{"compound": "Ga₄SnAs₂Se", "space_group": "I4̄2m", "method": "r²SCAN+rVV10", "shear modulus [GPa]": 36, "Young's modulus [GPa]": 90}
{"compound": "CdBeS₂(100)", "space_group": "Pmc2₁", "system": "terminated by BeS over CdS, from the bulk band edges", "method": "HSE06 hybrid DFT", "surface electron affinity [eV]": 3.52}
{"compound": "Ca₂Au₂In", "space_group": "Immm", "method": "r2SCAN meta-GGA", "states at the Fermi level per eV per atom of its element (Ca 3d)": 0.36, "states at the Fermi level per eV per atom of its element (Au 5d)": 0.080, "states at the Fermi level per eV per atom of its element (In 5s)": 0.038, "states at the Fermi level per eV per atom of its element (In 5p)": 1.05}
{"compound": "Ta₂NiTe₆", "space_group": "C2/m", "method": "r²SCAN+rVV10", "states at Fermi level with spin-orbit coupling [per eV per atom]": 0.29}
{"compound": "La₂Zn₁₇(011̄2)", "space_group": "R3̄m", "system": "terminated by 3 Zn over 3 Zn and 2 Zn and, on the other side, terminated by 3 Zn over 2 Zn", "method": "r2SCAN meta-GGA", "mean surface energy [J/m²]": 1.26, "mean tensile surface stress averaged over directions [N/m]": 0.8}
{"compound": "AuIn₅Te₈", "space_group": "C2", "method": "r²SCAN+rVV10", "calculated band gap [eV]": 0.37, "expt.": "AuIn5Te8 (alloy, P-42c): band gap = 0.77 eV (UV-vis absorption)"}
{"compound": "CaHf₂Pt₃", "space_group": "P4/mmm", "method": "MACE-MPA-0 (machine-learned potential)", "shear modulus (Hill average) [GPa]": 41.20, "Young's modulus (Hill average) [GPa]": 109.9, "elastic constant C11 [GPa]": 166.8, "elastic constant C12 [GPa]": 95.36, "elastic constant C13 [GPa]": 74.92, "elastic constant C33 [GPa]": 166.7}
{"compound": "Au₄In₂AlSn₃", "space_group": "P3m1", "method": "r2SCAN meta-GGA", "remark": "metallic, and in good metals electrons carry most of the heat", "bulk over shear modulus": 4.14, "longitudinal sound speed [km/s]": 3.22, "transverse sound speed [km/s]": 1.38, "mean sound speed [km/s]": 1.55, "Debye temperature [K]": 163, "minimum lattice thermal conductivity [W/(m K)]": 0.41}
{"compound": "NaMoO3(IO3)", "space_group": "P21", "method": "r2SCAN meta-GGA", "quadrupole coupling size (Mo) [MHz]": 3.48, "highest NQR line (Mo) [MHz]": 0.952, "field gradient Vzz (I) [×10²¹ V/m²]": -54.2, "field gradient's asymmetry (I)": 0.21, "quadrupole coupling size (I) [MHz]": 902, "highest NQR line (I) [MHz]": 268}
{"compound": "BP(110)/CaTiO₃(001) junction", "method": "r²SCAN+rVV10", "work of separation [J/m²]": 1.44, "shortest distance across [Å]": 1.47, "interface dipole [eV]": 2.05}
{"compound": "Ni₂CoBr₆", "space_group": "C2/m", "method": "HSE06 hybrid DFT", "calculated layer band gap [eV]": 3.41}
{"compound": "Na3Cu3P2", "space_group": "R-3m", "method": "r2SCAN meta-GGA", "r2SCAN gap without the coupling [eV]": 0.55}
{"compound": "HfTi₂Nb₄Mo", "space_group": "R3̄m", "method": "r2SCAN meta-GGA", "energy of formation [eV/atom]": 0.00}
{"compound": "TlGa₂PaCl₈", "space_group": "P2/m", "method": "r²SCAN+rVV10 shifted to the HSE06 gap", "refractive index at long wavelengths": 1.95, "electronic permittivity": 3.79, "refractive index at 589 nm": 2.06, "birefringence at long wavelengths": 0.108, "birefringence at 589 nm": 0.152, "onset of direct absorption at 1 per μm [eV]": 2.47}
{"compound": "L21 MnFe₂Ga", "space_group": "Fm3̄m", "method": "PBEsol+SOC", "remark": "not the ground state", "net moment [μB/atom]": 1.40}
{"compound": "LaBiO₂I₂", "space_group": "P4mm", "method": "rVV10", "bulk modulus [GPa]": 35}